Compound; Symmetry; Method; Remark; Result; expt.
La2Pd3PtSi4; P-4m2; r²SCAN; -; "interband ε2 (0.5 eV) 67; interband ε2 (0.75 eV) 44; interband ε2 (1 eV) 24; interband ε2 (1.25 eV) 21; interband ε2 (1.5 eV) 16; interband ε2 (2 eV) 12"; -
FeBi12O20; I222; r²SCAN+U; -; "electron density of states mass 6.7 m_e; effective density of conduction states at 300 K 4.3e+20 per cm³; distance to the next conduction band of its spin 1.80 eV; distance to the conduction bottom of the other spin 1.69 eV; hole mass 8.4 m_e; hole density of states mass 5.4 m_e"; -
zinc-blende ZnTe(100)/MoSi2-type OsAl2(001) interface; -; r²SCAN+rVV10 with HSE06 band edges; -; "valence offset (film less substrate) -0.374 eV; conduction offset (film less substrate) 0.626 eV"; -
C14 TiZn2; P63/mmc; GGA-PBEsol; -; "current weighted mean free path at 300 K 5.4 nm; currents spin polarisation towards the majority 0.0 %"; -
MnNb; Pm-3m; r²SCAN; -; "plasma frequency 5.19 eV; rms Fermi velocity 7.04 ×10⁵ m/s; resistivity times mean free path 13.0 ×10⁻¹⁶ Ω m²"; -
amorphous B47C53 (at.%, ρ = 2.710 g/cm³); -; r²SCAN+rVV10; a learned potential made the glass; "harmonic heat capacity (100 K) 0.120 J/(g K); harmonic heat capacity (150 K) 0.296 J/(g K); harmonic heat capacity (200 K) 0.504 J/(g K); harmonic heat capacity (250 K) 0.714 J/(g K); harmonic heat capacity (300 K) 0.910 J/(g K); harmonic heat capacity (400 K) 1.23 J/(g K)"; -
M-TaYO4; -; r²SCAN+SOC; -; volume 12.3 Å³/atom; TaYO4 (P2/c): volume 12.21 Å³/atom (diffraction)
Cu2SrCs2Cl6; C2/m; r²SCAN + spin-orbit coupling; -; "valence spin splitting 0.00 meV; valence spin splitting coefficient α 0.00 eV Å; conduction spin splitting 0.00 meV; conduction spin splitting coefficient α 0.00 eV Å"; -
Fr2AsOF5; I4mm; r²SCAN; -; "shear modulus 5.8 GPa; Young's modulus 15.6 GPa; Poisson ratio 0.35; density 5.33 g/cm³; hydrostatic bulk modulus 17.6 GPa; universal anisotropy index 0.03"; -
AcPbO2I; P2_1/m; r²SCAN + spin-orbit coupling; -; "valence spin splitting 0.00 meV; valence spin splitting coefficient α 0.00 eV Å; conduction spin splitting 0.00 meV; conduction spin splitting coefficient α 0.00 eV Å"; -
GaAgAu2; Pmmn; r²SCAN; -; formation energy -0.07 eV/atom; -
Rh2GeSb; Pmn2_1; r²SCAN; -; "unscreened plasma energy of free electrons 3.62 eV; least unscreened plasma energy over polarisations 2.62 eV; lowest plasmon 19.40 eV; sunlight absorbed by an opaque piece 50 %; daylight through a 10 nm film 21 %; width of hyperbolic range 0.11 eV"; -
InMgF5; C2/c; r²SCAN; -; "bulk over shear modulus 2.25; longitudinal sound speed 5.94 km/s; transverse sound speed 3.14 km/s; mean sound speed 3.51 km/s; Debye temperature 443 K; minimum lattice thermal conductivity 1.2 W/(m K)"; -
Li3AsSe4; P-43m; r²SCAN; -; hole mass (harmonic mean over directions) 1.453 m_e; -
Na2NiH6; Fm-3m; r²SCAN; -; "electrons per atom (filled shells, Ni 3d) 8.7; band centre from the valence band top (filled shells, Ni 3d) -0.87 eV; electrons per atom (filled shells, H 1s) 1.3; band centre from the valence band top (filled shells, H 1s) -1.47 eV"; -
InNbO4; Pnc2; HSE06+BSE; -; "binding energy of the lowest direct exciton 0.734 eV; energy of the lowest bright exciton 4.411 eV; refractive index at 589 nm with excitons 2.234"; -